Crystal & Symmetry & System & experiment & Functional & Remark & Result \\
\hline
amorphous La2O3-ZrO2-GeO2 (36.1 mol% La2O3 and 9.5 mol% GeO2, balance ZrO2) & - & - & - & r2SCAN+rVV10 & a learned potential made the glass & specific heat capacity in the harmonic approximation at 500 K 0.437 J g⁻¹ K⁻¹; specific heat capacity in the harmonic approximation at 600 K 0.448 J g⁻¹ K⁻¹ \\
WO3 (tungsten trioxide) & Pm-3m, cubic & - & WO3 (P21/c): volume = 13.24 Å³/atom (diffraction) & CHGNet 0.3.0 (machine-learned potential) & - & atomic volume 14.4 Å^3/atom \\
Hg2SnSiP4 & I-4, tetragonal & calculated at 600 K & - & r²SCAN & - & intragrain lattice thermal conductivity along a for a grain size of 100 nm 0.65 W m⁻¹ K⁻¹; lattice thermal conductivity along the b axis within a single 100 nm grain 0.65 W m⁻¹ K⁻¹; κL along c in a single 100 nm grain 0.55 W m⁻¹ K⁻¹ \\
bixbyite indium oxide & Ia-3, cubic & complex of a magnesium-on-indium substitution and the indium vacancy & - & HSE06 & - & acceptor ionization energy (−/0) 1.60 eV; (−/0) level's depth below the conduction band minimum 1.01 eV; (3−/−) level relative to the valence band maximum 2.55 eV; (3−/−) level's depth below the conduction band minimum 0.05 eV \\
CdMnSnCl6 & P-31c, trigonal & - & - & r2SCAN+U+rVV10 & - & computed direct band gap 3.23 eV; computed electronic band gap Eg with SOC included 3.06 eV \\
Hf3Ni2Zn3 & P-62m & - & - & r²SCAN & - & total DOS at the Fermi energy calculated with SOC 0.81 per eV per atom; cohesive energy including spin-orbit coupling 4.31 eV atom⁻¹ \\
Ca4CrRhV2O12 & P-1, triclinic & - & - & r2SCAN+U, with HSE06's ε∞ & - & total (electronic + ionic) dielectric constant 48.3 \\
Y6Si2AsSe3 & C2/m, monoclinic & - & - & r²SCAN & - & ωp 3.15 eV; root-mean-square Fermi velocity 7.18 ×10⁵ m/s; bulk resistivity × electron mean free path 36.8 ×10⁻¹⁶ Ω m²; minimum unscreened plasma frequency 2.70 eV; Drude plasma energy (maximum over directions) 3.46 eV; ρ × λ (best axis) 31.5 ×10⁻¹⁶ Ω m² \\
YIrIn4Ga & P4/mmm, tetragonal & - & - & r²SCAN & - & ωp 4.91 eV; root-mean-square Fermi velocity 7.97 ×10⁵ m/s; bulk resistivity × electron mean free path 17.2 ×10⁻¹⁶ Ω m²; minimum unscreened plasma frequency 4.16 eV; Drude plasma energy (maximum over directions) 5.25 eV; ρ × λ (best axis) 15.3 ×10⁻¹⁶ Ω m² \\
Ru2MnGa & P4/mmm & - & - & r²SCAN & - & bare conduction-electron plasma energy Ep 4.35 eV; minimum principal-axis bare plasma energy ħω_p,min 1.61 eV; lowest plasmon energy ħω_pl 20.04 eV; localised surface plasmon Q factor (−ε1/ε2) for 633 nm light 0.05; solar absorptance αs (opaque) 39 %; visible light transmission (VLT) through a 10 nm film 17 % \\
La2Zn4In3Al & P-4m2, tetragonal & - & - & r²SCAN & - & La 5d PDOS at EF (states/eV/La atom) 0.62; La 4f PDOS at EF (states/eV/La atom) 0.083; Zn 3d PDOS at EF (states/eV/Zn atom) 0.010; In 5s PDOS at EF (states/eV/In atom) 0.024; In 5p PDOS at EF (states/eV/In atom) 0.32; Al 3p PDOS at EF (states/eV/Al atom) 0.24 \\
LaAu11Al & C2/m, monoclinic & - & - & r²SCAN & - & ωp 4.37 eV; root-mean-square Fermi velocity 7.05 ×10⁵ m/s; bulk resistivity × electron mean free path 19.1 ×10⁻¹⁶ Ω m²; minimum unscreened plasma frequency 3.69 eV; Drude plasma energy (maximum over directions) 4.91 eV; ρ × λ (best axis) 15.7 ×10⁻¹⁶ Ω m² \\
elpasolite Cs2LiYCl6 & Fm-3m & - & - & r²SCAN & - & B0 23 GPa \\
beta-Mn-type Mo3Al2C & - & germanium-on-carbon substitution, sublattice concentration 1/4 & - & HSE06 & - & near-Fermi-level density of states (DOS, window half-width ≈ 0.4 eV) 0.450 states/eV per atom \\
Ta4Pt5Zn & P4/mmm & - & - & r²SCAN & - & electric field gradient Vzz at Zn -0.02 ×10²¹ V/m² \\
InGaZnO4 (IGZO) & P2/m, monoclinic & complex of the gallium vacancy and the oxygen vacancy, chemically ordered alloy & - & HSE06 & the host may rearrange around v_Ga–v_O(+2); a lower state of v_Ga–v_O(+2) may be missing; shallow levels aren't counted & highest thermodynamically stable charge state 2 e \\
BC8 silicon & - & - & - & GFN1-xTB (tight binding) & - & lowest Γ-point phonon frequency excluding acoustic modes (imaginary reported as negative) 141.8 cm-1 \\
NiMoF6 & R-3, rhombohedral & uniaxial strain ∥ [0001]: +2.4%, transverse dimensions constant & - & M06-SX & - & computed Eg^dir 2.947 eV; largest atomic spin magnetic moment 1.835 μB \\
MnSeO3 (manganese selenite) & Pnma, orthorhombic & (001)-oriented surface & - & r2SCAN+rVV10 & - & surface IP 5.42 eV \\
MgAg8Ga4 & C2/m, monoclinic & - & - & r²SCAN & - & bare conduction-electron plasma energy Ep 6.33 eV; minimum principal-axis bare plasma energy ħω_p,min 6.11 eV; lowest plasmon energy ħω_pl 9.99 eV; localised surface plasmon Q factor (−ε1/ε2) for 633 nm light 1.0; solar absorptance αs (opaque) 22 %; visible light transmission (VLT) through a 10 nm film 24 % \\
CaGa2As2 & P2/m, monoclinic & (110)-oriented surface & - & r²SCAN & - & specific surface energy 0.69 J/m² \\
Ca6MgAg & I4/mmm & - & - & r²SCAN & - & energy above the convex hull 53 meV/atom; crystal binding energy relative to isolated atoms 2.20 eV atom⁻¹; mass density 2.18 g/cc \\
Sr3Lu4O9 & R3, rhombohedral & calculated at 300 K & - & r²SCAN & - & intragrain lattice thermal conductivity along a for a grain size of 100 nm 2.6 W m⁻¹ K⁻¹; lattice thermal conductivity along the b axis within a single 100 nm grain 2.6 W m⁻¹ K⁻¹; κL along c in a single 100 nm grain 2.4 W m⁻¹ K⁻¹ \\
CsLaSe2 & P-3m1, trigonal & lattice fixed to that of CsYSe2 & - & RS-DDH & - & computed Eg^dir 3.268 eV \\
Zn3(AsO4)2·4H2O & P-1 & - & - & r²SCAN & - & elastic stiffness constant C24 -6.0 GPa; elastic stiffness constant C25 10.1 GPa; elastic stiffness constant C26 -4.3 GPa; elastic stiffness constant C34 -7.0 GPa; elastic stiffness constant C35 7.8 GPa; elastic stiffness constant C36 -4.9 GPa \\
CaSc2Se4 & P2/m, monoclinic & calculated at 600 K & - & r2SCAN+rVV10 & - & ω at 50% κph accumulation (100 nm grains) 79 cm-1; ω at 90% κph accumulation (100 nm grains) 167 cm-1 \\
ordered CdTe0.75Se0.25 & Pmm2, orthorhombic & interstitial tellurium, at the chemical potential limit most favorable to the defect & - & r2SCAN+rVV10 with HSE06 band edges & - & formation energy ΔEf with the Fermi level at the center of the bandgap 1.50 eV \\
C6H5N5 & Cc, monoclinic & - & - & r2SCAN+rVV10 & - & electron DOS effective mass 8.5 m0; effective density of states in the conduction band at 300 K 6.2e+20 cm⁻³; CB1–CB2 separation 0.00 eV; mh* 6.7 m0; hole DOS effective mass 12 m0; Nv at 300 K 1.1e+21 cm⁻³ \\
LaSc5Al4 & P4/mmm, tetragonal & - & - & GGA-PBEsol & - & lowest Γ-point phonon frequency excluding acoustic modes (imaginary reported as negative) 70.55 cm-1 \\
olivine MgNiSiO4 & - & - & - & r2SCAN+U & - & maximum on-site magnetic moment 1.70 μB; spontaneous magnetization 0.00 T; E(lowest non-FM order) − E(FM) -1 meV per magnetic atom \\
La5Mn3N8 & Cmcm, orthorhombic & - & - & r²SCAN & - & computed band gap 0.21 eV \\
Sr4In6O12Te & I-43m, cubic & - & - & SevenNet-0 (machine-learned potential) & - & E_f -1.88 eV atom⁻¹ \\